Simulation summary

compound & space group & case & functional & remark & calculated bandgap [eV] & measured \\
\hline
triclinic Ni3K4O6 & P1 & - & HSE06 & - & 2.10 & - \\
tetradymite-type Sb2SeTe2 & R-3m & [1-100], [0001] shear strain component = +2.25% & HSE06+D3(BJ) & doubtful: the gap is so narrow that the bands may be crossed or inverted & 0.05 & unstrained Sb2SeTe2 (R-3m): band gap 0.34 eV (296 K, optical transmission) \\
monoclinic UCsCl4 & C2/c & - & HSE06 & - & 0.87 & - \\
rhombohedral TbPm3Na4S8 & R-3m & - & HSE06 & 4f levels left out & 3.09 & - \\
MoNb2Se3Te3 & P3m1 & - & SG4 & - & 0.00 & - \\
orthorhombic IrTi3 & Cmcm & - & vdW-DF & - & 0.00 & IrTi3 (A15, Pm-3n): band gap 0 eV (a metal, no gap) \\
orthorhombic Ni2GdSiH & Cmcm & - & r2SCAN & - & 0.00 & - \\
rhombohedral GaAgAu2Sc4 (11-20) surface & R-3m & t_film = 7.1 Å & HSE06 & - & 0.00 & - \\
tetragonal RhInMgO4 & P4122 & - & HSE06 & - & 2.63 & - \\
rhombohedral PaRbCl6 & R-3m & - & HSE06 & - & 3.93 & - \\
triclinic H3O5Tc & P1 & - & HSE06 & - & 4.64 & - \\
Rh2B & Pnnm & - & BLYP & - & 0.00 & - \\
VSn2Pt2Se10 & P-3m1 & - & PBEsol+DMFT & - & 0.00 & - \\
RbTmW2O8 & C2/c & - & HSE06 & 4f levels left out & 5.11 & - \\
Mg3Sn(CO3)4 & R32 & - & GW (G0W0@r2SCAN) & - & 6.60 & - \\
orthorhombic barium tantalum oxynitride & Cmcm & - & HSE06 & - & 1.99 & BaTaO2N (Pm-3m): band gap 1.88 eV (powder, UV-vis diffuse reflectance) \\
tetragonal AlLiGeTe4 & I-4 & - & DD-RSH-CAM with spin-orbit coupling & - & 1.32 & - \\
rhombohedral ordered AlSb0.5P0.5 & R3m & - & HSE06 & - & 1.11 & - \\
triclinic V2MgO4 & P1 & - & HSE06 & - & 2.63 & - \\
orthorhombic Cd2BaS3 & Immm & lattice fixed to that of BaSr2S3 & r2SCAN & - & 0.90 & - \\
cubic VHf3C4 & Pm-3m & - & HSE06 & - & 0.00 & - \\
monoclinic SrLiNaBr4 & Cm & - & r2SCAN+rVV10 & - & 4.82 & - \\
hexagonal Zr2N2Po & P63/mmc & - & HSE06 & - & 0.00 & - \\
trigonal MoCr2Sr3O9 & P-3m1 & - & HSE06 & - & 2.40 & - \\